The first ionization potential of the vanadium atom is 6.75 eV.

What is the first ionization potential of molybdenum? It is 7.09 eV.

Polonium has a first ionization potential of 8.42 eV.

Tables give the first ionization potential of oxygen as 13.62 eV.